[PBE+D3(BJ)] BiSbTe3 (C2/m, #12), two-dimensional (2D) nanosheet, layer count 2: cleavage energy = 0.5 J/m2
[PBEsol] intermetallic NbW2 (P-3m1, #164): phonon-limited resistivity at 300 K = 4 μΩ cm
[r2SCAN] CsIr2In9 (P6/mmm): calculated band gap = 0.0 eV
[r2SCAN] barium terbium magnesium oxide BaTb2MgO5 (Pnma, #62): formation energy = -3.4 eV/atom
[r2SCAN] Cl2NaO5Os2 (I4/mmm, #139): net magnetic moment = 0.0 μB/atom
[G0W0@r2SCAN] potassium sodium gold phosphide K3NaAu2P2 (Pm, #6), start: r²SCAN: least direct gap by G0W0 from r2SCAN = 1.71 eV, excess of the least direct gap over the band gap by G0W0 from r2SCAN = 0.12 eV
[r2SCAN+U] LiNiF2 (C2/m): formation energy = -2.1 eV/atom
[PBEsol] palladium platinum germanide PdPtGe (I-4m2, #119): phonon-limited resistivity at 300 K = 6 μΩ cm
[r2SCAN] cesium copper zinc sulfide CsCuZnS2 (Cmme, #67): formation energy = -0.9 eV/atom
[r2SCAN] intermetallic Pa2Ru2Sn (I4/mmm, #139): formation energy = -0.4 eV/atom
[DD-r2SCANH with spin-orbit coupling] Cs2S3TeZn3 (Cc, #9): calculated band gap = 4.3 eV
[r2SCAN] BrO12P3Sr5 (P6_3/m, #176): formation energy = -3.1 eV/atom
[r2SCAN] tungsten molybdenum nitride WMo3N4 (P-6m2, #187): density of states within about 0.4 eV of the Fermi level = 0.355 states/eV per atom
[r2SCAN] intermetallic URuGa2 (Cmcm, #63): volume = 18 Å³/atom
[HSE06] lithium aluminum oxide Li5AlO4 (P-4m2, #115): calculated least direct gap = 6.87 eV
[LDA] C2GeSi (P-4m2, #115): formation energy = 0.1 eV/atom
[r2SCANh] Ba2ZnMoO6 (Fm-3m): calculated least direct gap = 3.54 eV, density = 6.67 g/cm³, energy above competing phases = -5 meV/atom
[PBEsol] intermetallic PtNiAl3 (P3m1, #156): elastic constant C33 = 317.1 GPa, elastic constant C44 = 82.82 GPa, Drude plasma energy (mean over directions) = 5.339 eV, Drude plasma energy (in the basal plane) = 5.757 eV, Drude plasma energy (along c) = 4.384 eV, resistivity times mean free path, ρλ (mean over directions) = 15.68 10⁻¹⁶ Ω m²
[PBE] AuBaBiLiP (P4/nmm, #129): calculated band gap = 0.0 eV
[PBE] intermetallic CaZnSn (P6_3mc, #186): volume = 24 Å³/atom; vs lab value: volume 23.86 Å³/atom (diffraction)
[r2SCAN] rocksalt CZr (Fm-3m, #225), 1.5 GPa: volume = 13 Å³/atom; vs lab value: CZr (Fm-3m) at ambient pressure: volume 12.98 Å³/atom (298 K, diffraction)
[RPBE] (0 0 1) intermetallic Ac4Pd5Bi surface (Immm, #71): adsorption energy of H by RPBE = -0.17 eV
[PBEsol] magnesium zinc selenide MgZnSe2 (P3m1, #156): lowest optical phonon at the zone centre (negative if imaginary) = 49.18 cm⁻¹, mean electronic relative permittivity = 5.978, mean lattice thermal conductivity at 300 K = 10.70 W/(m K), lattice thermal conductivity across the c axis at 300 K = 11.13 W/(m K), lattice thermal conductivity along the c axis at 300 K = 9.823 W/(m K), mean lattice thermal conductivity at 300 K with a single isotope of each element = 11.27 W/(m K)
[HSE06] AlAsInSb (P-4m2, #115): calculated smallest direct gap = 0.806 eV